Computed values

| formula | space group | case | experiment | method | remark | mean atomic volume [A^3/atom] |
|---|---|---|---|---|---|---|
| r-boron nitride | R3m | - | BN (F-43m): volume = 5.91 Å³/atom (diffraction) | r2SCAN+rVV10 | - | 9 |
| LiBaSb (lithium barium antimonide) | P-6m2 | - | LiBaSb (P63/mmc): volume = 31.22 Å³/atom (293 K, diffraction) | AM05 | - | 31 |
| Mn2Ga2Si (manganese gallium silicide) | P-3m1 | (0001)-plane biaxial strain: -1% | - | DFT-r2SCAN | doubtful | 14 |
| Co-Al compound Co5Al3 | Im-3m | - | - | DFT-HSE06 | - | 12 |
| wurtzite cadmium selenide | P6_3mc | -2.4% uniaxial deformation along [1-100] | unstrained CdSe (P63mc): volume = 28.05 Å³/atom (diffraction) | DFT-HSE06 | - | 29 |
| TaON | C2/m | - | volume = 13.51 Å³/atom (diffraction) | DFT-r2SCAN | - | 13 |
| Sc2GeSe4 | P-1 | - | - | DFT-r2SCAN | - | 24 |
| SnPbMg2Se2Te2 | P3m1 | 2 + 2 superlattice | - | DFT-HSE06 | - | 32 |
| C10H10CoN12O2 | P2_1/c | - | - | r2SCAN+rVV10 | - | 10 |
| TiAl4 | R-3m | - | - | MACE-MPA-0 (machine-learned potential) | - | 16 |
| Mg-Rh-Al compound MgRh2Al | P4/mmm | - | - | DFT-r2SCAN | - | 14 |
| Rb3Ca2RhO6 | C2/m | - | - | DFT-r2SCAN | - | 16 |
| t-CPPD (Ca2P2O7·2H2O) | - | - | volume = 11.17 Å³/atom (diffraction) | r2SCAN+rVV10 | - | 11 |
| Pt7Al3O6 (platinum aluminum oxide) | P-3m1 | - | - | DFT-r2SCAN | - | 12 |
| UPdSi (uranium palladium silicide) | Pnma | - | - | DFT-r2SCAN | - | 19 |
| Sn2Si4C5Ge | Pmm2 | at 10 GPa | - | HISS | - | 13 |